First-principles data

## RbCuMn2Cl8 (P-3)
HSE06 results
theoretical least direct gap: 0.90 eV

## Cu2ZrSiS5 (C2)
HSE06 results
theoretical least direct gap: 1.72 eV

## C6H8CdN10S2 (P21/c)
HSE06 results
theoretical least direct gap: 5.37 eV
theoretical band gap with spin-orbit coupling: 5.35 eV

## C3H6O2 (No. 62)
HSE06 results
theoretical least direct gap: 5.67 eV
theoretical band gap with spin-orbit coupling: 5.65 eV

## AlCoMnTa (No. 216)
HSE06 results
theoretical least direct gap: 1.58 eV
theoretical band gap with spin-orbit coupling: 1.33 eV
theoretical least direct gap with spin-orbit coupling: 1.33 eV

## Ruddlesden-Popper Zr2Ba3S7 (No. 136)
HSEsol results
theoretical least direct gap: 1.61 eV
lab value: band gap 1.28 eV (single crystal, 295 K, photoluminescence peak)

## Cs2P3 (No. 70)
HSE06 results
theoretical least direct gap: 1.81 eV
theoretical band gap with spin-orbit coupling: 1.70 eV

## PuRbBrCl3 (No. 12)
HSE06 results
theoretical least direct gap: 3.30 eV